First-principles data

At the an optimally tuned hybrid with spin-orbit coupling level, Cs2 Ge3 O9 Ti1 (R32) shows a theoretical band gap of 6.37 eV. According to DFT-LDA, MoWS3Se (P3m1) (1 + 1 superlattice) has a theoretical band gap of 0.67 eV. According to GW (G₀W₀@PBE), stishovite (SiO₂) has a theoretical band gap of 8.32 eV. As measured, it has an optical gap of 8.75 eV (single crystal, 290 K, optical absorption threshold). At the HSE level, Mg2Cd2TeS3 (Pmc21) shows a theoretical band gap of 1.92 eV. According to r²SCAN, B9 O1 (C2/m) has a theoretical band gap of 2.82 eV. According to HSE, Al1 Re1 Si1 (Ibam) has a theoretical band gap of 0.94 eV. According to DD-r2SCANH with spin-orbit coupling, Bi1 O4 P1 (P3₂21) has a theoretical band gap of 6.34 eV. Experiment gives Bi1 O4 P1 (phase not stated) a band gap of 3.7 eV. At the PBE+D3(BJ) level, S7 Se1 Sn4 (Cm) (ε = +2% along [001], all other strain components zero) shows a theoretical band gap of 0.99 eV. At the HSE level, zinc-blende AlP (F-43m) (at 6 GPa) shows a theoretical band gap of 2.24 eV. In the lab, AlP (F-43m) at ambient pressure shows a band gap of 2.45 eV (300 K, indirect absorption edge). According to HSE06@PBE, Li7 Na1 Se4 (P-43m) has a theoretical band gap of 3.87 eV. At the HSE06+D3 level, Cl1 O4 Pb1 Re1 (Pmn2₁) shows a theoretical band gap of 4.69 eV. At the HSE level, Br8 Ge3 Sn1 (P-6m2) shows a theoretical band gap of 2.32 eV. At the LDA (VWN) level, Au1 Ge1 La1 (P6₃mc) shows a theoretical band gap of 0.00 eV. According to GGA-PBE, Ba1 Ca1 O6 Ti2 (R3m) (using the BaSrTi₂O₆ cell parameters) has a theoretical band gap of 2.54 eV. At the HSE06@PBE level, F1 La1 O1 (R-3m) (using the YOF cell parameters) shows a theoretical band gap of 6.41 eV. At the GGA-PBE level, Os2 P2 Sr1 (I4/mmm) shows a theoretical band gap of 0.00 eV.